| Formula | Symmetry | Case | lab value | Theory | Result |
|---|---|---|---|---|---|
| Ca₂Rh₄Ga₃Ge | P4̄m2 | - | - | r2SCAN meta-GGA | formation energy relative to the convex hull 51 meV/atom; cohesive energy (E_coh) 4.59 eV per atom; total DOS at the Fermi energy 0.38 per eV per atom; bare electronic specific heat coefficient γ 8.9 mJ/(mol K²); mass density 7.11 g/cm³ |
| Cu9In4 | - | - | - | r2SCAN meta-GGA | volume change on formation from the elements -9.65 %; formation enthalpy -28.5 kJ/mol; energy relative to competing phases 18.6 kJ/mol |
| FrYbS₂ | R3̄m | - | - | r²SCAN+rVV10 | formation energy relative to the convex hull 0.0 meV/atom; total DOS at the Fermi energy 0.37 per eV per atom; bare electronic specific heat coefficient γ 3.52 mJ/(mol K²); mass density 6.65 g/cm³; ΔE_f with SOC -1.890 eV per atom |
| V2N | P42/mnm | - | - | PBEsol+DMFT | linear specific heat coefficient γ 9.240 mJ/(mol K²) |
| La₂Mg₄PdAu | Amm2 | - | - | r2SCAN meta-GGA | formation energy relative to the convex hull 0.0 meV/atom; cohesive energy (E_coh) 3.32 eV per atom; total DOS at the Fermi energy 0.50 per eV per atom; bare electronic specific heat coefficient γ 9.52 mJ/(mol K²); mass density 5.80 g/cm³; ΔE_f with SOC -0.555 eV per atom |
| Sr₃PdAg₂ | Pnma | - | - | r2SCAN meta-GGA | formation energy relative to the convex hull 20 meV/atom; cohesive energy (E_coh) 2.92 eV per atom; total DOS at the Fermi energy 0.48 per eV per atom; bare electronic specific heat coefficient γ 6.84 mJ/(mol K²); mass density 5.23 g/cm³ |
| Li₅TaO₅ | C2/m | - | - | r2SCAN meta-GGA | vibrational entropy at 50 K 7 J/(mol K); vibrational entropy at 100 K 31 J/(mol K); vibrational entropy at 200 K 103 J/(mol K); vibrational entropy at 298 K 175 J/(mol K); vibrational entropy at 600 K 337 J/(mol K); vibrational entropy at 1000 K 470 J/(mol K) |
| Cu4AuSn | F-43m | - | - | r2SCAN meta-GGA | formation energy relative to the convex hull 76 meV/atom; cohesive energy (E_coh) 3.68 eV per atom; total DOS at the Fermi energy 0.37 per eV per atom; bare electronic specific heat coefficient γ 5.22 mJ/(mol K²); mass density 11.14 g/cm³; ΔE_f with SOC 0.033 eV per atom |
| Sc₇Ti | P6̄m2 | - | - | r2SCAN meta-GGA | linear CTE α_avg (300 K) 7.909 ×10⁻⁶ K⁻¹; Grüneisen parameter at 300 K 0.822; isobaric heat capacity C_p at T = 300 K 199.68 J/(mol K); entropy at 298.15 K 270.32 J/(mol K) |
| CaZrB₄ | P6/mmm | - | - | r2SCAN meta-GGA | formation energy relative to the convex hull 83 meV/atom; cohesive energy (E_coh) 6.07 eV per atom; total DOS at the Fermi energy 0.28 per eV per atom; bare electronic specific heat coefficient γ 3.90 mJ/(mol K²); mass density 4.31 g/cm³ |
| CaNi2Sb2O4Se2 | I4/mmm | - | - | PBEsol+DMFT | linear specific heat coefficient γ 13.77 mJ/(mol K²) |
| Ta₆VMo | I4/mmm | - | - | r2SCAN meta-GGA | formation energy relative to the convex hull 36 meV/atom; cohesive energy (E_coh) 7.31 eV per atom; total DOS at the Fermi energy 0.93 per eV per atom; bare electronic specific heat coefficient γ 17.60 mJ/(mol K²); mass density 14.82 g/cm³; ΔE_f with SOC -0.060 eV per atom |
| CaCr₆S₈ | R3̄ | - | - | r2SCAN meta-GGA | formation energy relative to the convex hull 58 meV/atom; cohesive energy (E_coh) 4.21 eV per atom; total DOS at the Fermi energy 0.09 per eV per atom; bare electronic specific heat coefficient γ 3.0 mJ/(mol K²); mass density 3.68 g/cm³ |
| TlFeBr₃ | Pnma | - | - | r²SCAN+U+rVV10 | vibrational entropy at 50 K 50.0 J/(mol K); vibrational entropy at 100 K 110.5 J/(mol K); vibrational entropy at 200 K 188.5 J/(mol K); vibrational entropy at 298 K 236.5 J/(mol K); vibrational entropy at 600 K 322.5 J/(mol K); vibrational entropy at 1000 K 386.0 J/(mol K) |
| ferroelectric LiTaO3 | R3c | - | standard entropy = 90 J/(mol K) (hexagonal, 298 K) | r2SCAN meta-GGA | vibrational entropy at 50 K 4.5 J/(mol K); vibrational entropy at 100 K 19.0 J/(mol K); vibrational entropy at 200 K 56.5 J/(mol K); vibrational entropy at 298 K 90.0 J/(mol K); vibrational entropy at 600 K 164.0 J/(mol K); vibrational entropy at 1000 K 224.5 J/(mol K) |
| Nd₂SnS₅ | Pbam | - | - | r2SCAN meta-GGA | molar heat capacity at constant volume at 50 K 49.6 J/(mol K); molar heat capacity at constant volume at 100 K 113.6 J/(mol K); molar heat capacity at constant volume at 200 K 168.8 J/(mol K); molar heat capacity at constant volume at 298 K 184.0 J/(mol K); molar heat capacity at constant volume at 600 K 195.2 J/(mol K); molar heat capacity at constant volume at 1000 K 198.4 J/(mol K) |
| Sc₂GeO₅ | C2/c | - | - | r²SCAN, quasi-harmonic to first order, at constant pressure, with the electrons' part, if any | heat capacity at constant pressure at 300 K (r2SCAN) 147.2 J/(mol K) |
| Ta2W3Mo2 | R-3m | +1% biaxial strain in the (0001) plane | - | PBEsol+DMFT | linear specific heat coefficient γ 7.476 mJ/(mol K²) |
| VWSe₂Te₂ | P6̄m2 | - | - | PBEsol+DMFT | linear specific heat coefficient γ 22.614 mJ/(mol K²) |
| W₅Mo | P4/mmm | - | - | PBEsol+DMFT | linear specific heat coefficient γ 7.884 mJ/(mol K²) |
| CdGa₂SiP₄ | I4̄2m | - | - | r²SCAN, harmonic | upper-to-lower edge frequency ratio of the lowest phonon band gap (r2SCAN, 1 if no gap) 1.11; zero-point vibrational energy (ZPVE) from the r2SCAN meta-GGA 47.9 meV/atom; lattice vibrational entropy (r2SCAN, T = 298 K) 207.2 J/(mol K) |
| Gd₈Sn₃O₈ | C2/m | - | - | r2SCAN meta-GGA | formation energy relative to the convex hull 0.0 meV/atom; cohesive energy (E_coh) 6.25 eV per atom; total DOS at the Fermi energy 0.06 per eV per atom; bare electronic specific heat coefficient γ 2.5 mJ/(mol K²); mass density 7.72 g/cm³; ΔE_f with SOC -2.847 eV per atom |
| CoAu5In2 | Pmm2 | - | - | PBEsol+DMFT | linear specific heat coefficient γ 91.84 mJ/(mol K²) |
| LaRhAgSn2 | P4/nmm | - | - | r2SCAN meta-GGA | formation energy relative to the convex hull 0.0 meV/atom; cohesive energy (E_coh) 4.43 eV per atom; total DOS at the Fermi energy 0.46 per eV per atom; bare electronic specific heat coefficient γ 5.40 mJ/(mol K²); mass density 8.41 g/cm³; ΔE_f with SOC -0.681 eV per atom |
| NbCoRhCu | F4̄3m | - | - | r2SCAN meta-GGA | formation energy relative to the convex hull 65 meV/atom; cohesive energy (E_coh) 5.29 eV per atom; total DOS at the Fermi energy 0.35 per eV per atom; bare electronic specific heat coefficient γ 3.32 mJ/(mol K²); mass density 9.77 g/cm³ |
| cubic Laves phase ThRu₂ | - | - | formation enthalpy = -86.69 kJ/mol (high-temperature direct synthesis calorimetry) | r2SCAN meta-GGA | formation energy relative to the convex hull 59 meV/atom; cohesive energy (E_coh) 6.48 eV per atom; total DOS at the Fermi energy 1.06 per eV per atom; bare electronic specific heat coefficient γ 7.50 mJ/(mol K²); mass density 12.94 g/cm³; ΔE_f with SOC -0.317 eV per atom |
| Mn₂C | Pnnm | -0.8% [010] uniaxial strain | - | PBEsol+DMFT | linear specific heat coefficient γ 21.075 mJ/(mol K²) |
| CaMgZn | P6̄2m | - | - | r2SCAN meta-GGA | formation energy relative to the convex hull 18 meV/atom; cohesive energy (E_coh) 1.96 eV per atom; total DOS at the Fermi energy 0.70 per eV per atom; bare electronic specific heat coefficient γ 4.95 mJ/(mol K²); mass density 2.94 g/cm³ |
| SrNi₄P₂ | P4₂/mnm | (001) slab, slab thickness = 3.5 Å | - | PBEsol+DMFT | linear specific heat coefficient γ 24.780 mJ/(mol K²) |
| 2H-VSe₂ | - | sheet, 2-layer-thick film | - | PBEsol+DMFT | linear specific heat coefficient γ 16.809 mJ/(mol K²) |
| Na₃Ca₃GaP₄ | P6₃mc | - | - | r2SCAN meta-GGA | vibrational entropy at 50 K 28 J/(mol K); vibrational entropy at 100 K 104 J/(mol K); vibrational entropy at 200 K 243 J/(mol K); vibrational entropy at 298 K 341 J/(mol K); vibrational entropy at 600 K 526 J/(mol K); vibrational entropy at 1000 K 664 J/(mol K) |
| A15 Nb3Si | Pm-3n | - | - | r²SCAN, harmonic, at constant volume | constant-volume heat capacity at 298 K (r2SCAN, harmonic approximation) 93.6 J/(mol K) |